Computed values

Calculations on substitutional fluorine on the selenium site in monoclinic Zn3Te2Se in #9 with r2SCAN+rVV10 with HSE06 band edges yield a ZPL (e⁻ capture at q = 0) of 1.26 eV, an average phonon energy ⟨ħω⟩ for electron trapping at a defect of charge 0 of 11 meV and a classical barrier height Eb for radiationless electron capture at defect charge 0 of 0.00 eV.

With hybrid DFT (HSE06), we obtain for monoclinic SrNi2O4 in #11 a computed direct gap Eg^dir of 2.17 eV.

With r2SCAN+rVV10, we obtain for monoclinic MgCd2Br6 in #12 an average electron effective mass of 0.34 m_e.

Calculations on MnCr2F8 in I-42m with hybrid DFT (HSE06) yield a computed bandgap energy of 4.46 eV.

Calculations on orthorhombic CuPd2Se2 in #72 with DFT (r2SCAN) yield a R(450 nm) of 42 %, a R(550 nm) of 45 %, a R(633 nm) of 53 % and a R(650 nm) of 54 %.

With DFT (r2SCAN), we obtain for MnFe6Al5 in Cmmm a Fermi-level DOS projected onto Mn 3d orbitals (per eV per Mn atom) of 0.61, a Fermi-level DOS projected onto Fe 3d orbitals (per eV per Fe atom) of 0.88 and a Fermi-level DOS projected onto Al 3p orbitals (per eV per Al atom) of 0.17.

Calculations on trigonal IrPt2Al2 in #164 (at 5 GPa) with WC yield a computed bandgap energy of 0.00 eV.

Calculations on Th5Sc3 in P4/mmm with DFT (r2SCAN) yield a NN Th–Sc separation of 3.40 Å.

With r2SCAN+rVV10 with HSE06 band edges, we obtain for Cmcm ScSi(010) on P21/c ZnAs2(100) (remark: this method failed a lab check: a barrier's change between two metals on one substrate) an n-type Schottky barrier height of 0.71 eV and a p-type Schottky barrier height of 0.17 eV.

Calculations on v_Si-mediated N_Si diffusion in Si (q=0, unpaired electrons: 1) with hybrid DFT (HSE06) (remark: The program warned of excitonic_instability at the lowest form or on the highest hop, so an electronic state may not be the lowest; this method missed its lab check) yield a migration barrier in all three dimensions of 3.30 eV.

With HSE06+D3, we obtain for fersmite (CaNb2O6) a formation energy per atom of -2.97 eV/atom. Experimentally, CaNb2O6 (Pbcn) has a formation enthalpy of -2664 kJ/mol (powder, 298.15 K).

Calculations on InTaO4 in C2/m with DFT (PBEsol) yield a lowest optical phonon frequency at Γ (imaginary shown as negative) of 32.22 cm-1, a mean electronic dielectric constant ε∞ of 4.089 and a long-wavelength refractive index n∞ averaged over polarisation directions of 2.022.

Calculations on orthorhombic Zr3WN6 in #36 (at 300 K) with DFT (r2SCAN) yield a phonon thermal conductivity of 6.5 W m-1 K-1, a κ_lat without phonon-isotope scattering of 6.5 W m-1 K-1, a lattice thermal conductivity κL for 100 nm grains of 4.2 W m-1 K-1, a lattice thermal diffusivity (D_lat) of 2.7 mm²/s, a heat capacity at constant volume (Cv) of 2.43 MJ/(m³ K) and a heat-capacity-weighted anharmonic linewidth (% of frequency) of 1.7.

Calculations on substitutional aluminum on the germanium site in monoclinic GeSeS in #14 with r2SCAN+rVV10 with HSE06 band edges (remark: further charges may be stable) yield an ε(-1/0) − Ev of 0.77 eV and an Ec − ε(-1/0) of 1.84 eV.

With DFT-LDA, we obtain for monoclinic Ti17O47 in #10 a D(E) averaged from about 0.4 eV below to about 0.4 eV above EF of 0.979 states/eV per atom, a DOS spin polarization near EF of -0.34 % and a largest single-site spin moment (m_max) of 0.098 μB.

Calculations on Cd 3d core-level photoemission in monoclinic AgCdInS3 in #8 (reference: cadmium, in space group 194) with DFT (r2SCAN) yield an EB referred to the valence-band maximum (VBM) of 404.79 eV, a chemical shift of the core level of -0.41 eV, an initial-state contribution to the core-level shift of -1.47 eV and a BE shift due to core-hole screening of 1.06 eV.

Calculations on monoclinic Co3PtNi2 in #10 with hybrid DFT (HSE06) (remark: doubtful: the cell isn't fully relaxed) yield a formation energy per atom of -0.29 eV/atom.

Calculations on trigonal MnAuSn2 in #164 with DFT (r2SCAN) yield a Fermi-level DOS projected onto Mn 3d orbitals (per eV per Mn atom) of 0.36, a Fermi-level DOS projected onto Au 5d orbitals (per eV per Au atom) of 0.095, a Fermi-level DOS projected onto Sn 5s orbitals (per eV per Sn atom) of 0.071 and a Fermi-level DOS projected onto Sn 5p orbitals (per eV per Sn atom) of 0.35.

Calculations on tetragonal Ti2CrGe2 in #127 with DFT (r2SCAN) yield a perceptual lightness L* of 77, a CIELAB a* (+ red, − green) of -1, a yellowness (b*) of 1 and a CIELAB chroma of 1.

Calculations on BeCdSe2 in Cm with DFT (r2SCAN) yield a lowest optical phonon frequency at Γ (imaginary shown as negative) of 39.66 cm-1, a mean electronic dielectric constant ε∞ of 6.150 and a long-wavelength refractive index n∞ averaged over polarisation directions of 2.480.

Calculations on substitutional silicon on the germanium site in rhombohedral Ti2GeN in #166 (1 in 7) with DFT (r2SCAN) yield a D(E) averaged from about 0.4 eV below to about 0.4 eV above EF of 0.645 states/eV per atom.

Calculations on tetragonal NbPd3Al2 in #123 with DFT (r2SCAN) yield a dip position in the reflection spectrum of 480 nm and a reflectance at the dip of 39 %.

Calculations on BaInP in P3m1 with r2SCAN+rVV10 yield a density of states effective mass for electrons of 1.8 m_e, a conduction-band effective DOS at 300 K of 6e+19 cm⁻³, an energy of the next conduction band above the lowest one of 0.56 eV, an effective mass of a hole (m*h) of 0.32 m_e, a DOS effective mass m*_DOS (holes) of 0.54 m_e and an effective density of states in the valence band at 300 K of 1e+19 cm⁻³.

Calculations on hexagonal AgO in #180 with DFT (r2SCAN) yield a formation energy per atom of -0.13 eV/atom. Experiment gives Ag2O2 (P21/c) a formation enthalpy of -24.3 kJ/mol (single crystal, 298 K).